{"formula": "calcium vanadium oxide Ca₂V₃O₈", "sg": "C2/m, no. 12", "xc": "harmonic phonons in HSE06 (with PBEsol+U's Born charges)", "S_vib (298 K, HSE06) [J/(mol K)]": 222, "harmonic vibrational specific heat C_v at T = 298 K calculated with HSE06 [J/(mol K)]": 242, "ω_upper/ω_lower of the lowest phonon gap (HSE06, 1 if none)": 1, "HSE06 highest zone-center phonon frequency without the non-analytical correction [cm⁻¹]": 743, "wavenumber of the largest imaginary mode at the HSE06 level (written as negative, 0 if absent) [cm⁻¹]": 0, "minimum Γ-point optical mode frequency with the HSE06 hybrid functional (imaginary modes negative) [cm⁻¹]": 146}
{"formula": "hexagonal lithium peroxide (Li2O2)", "sg": "P6₃/mmc, no. 194", "xc": "harmonic phonons in HSE06 (as a correction to r2SCAN's)", "S_vib (298 K, HSE06) [J/(mol K)]": 60.8, "harmonic vibrational specific heat C_v at T = 298 K calculated with HSE06 [J/(mol K)]": 73.2, "ω_upper/ω_lower of the lowest phonon gap (HSE06, 1 if none)": 1.27, "HSE06 highest zone-center phonon frequency without the non-analytical correction [cm⁻¹]": 908, "wavenumber of the largest imaginary mode at the HSE06 level (written as negative, 0 if absent) [cm⁻¹]": 0, "minimum Γ-point optical mode frequency with the HSE06 hybrid functional (imaginary modes negative) [cm⁻¹]": 128, "experiment": "standard entropy 13.5 cal/(mol K) (hexagonal), heat capacity 70.6 J/(mol K) (298 K), highest zone-centre phonon 788 cm⁻¹ (powder, Raman)"}
{"formula": "Be2SnSiAs4", "sg": "I-4", "xc": "harmonic phonons in HSE06 (as a correction to r2SCAN's)", "S_vib (298 K, HSE06) [J/(mol K)]": 202.4, "harmonic vibrational specific heat C_v at T = 298 K calculated with HSE06 [J/(mol K)]": 168.0, "ω_upper/ω_lower of the lowest phonon gap (HSE06, 1 if none)": 1.03, "HSE06 highest zone-center phonon frequency without the non-analytical correction [cm⁻¹]": 561, "wavenumber of the largest imaginary mode at the HSE06 level (written as negative, 0 if absent) [cm⁻¹]": 0, "minimum Γ-point optical mode frequency with the HSE06 hybrid functional (imaginary modes negative) [cm⁻¹]": 101}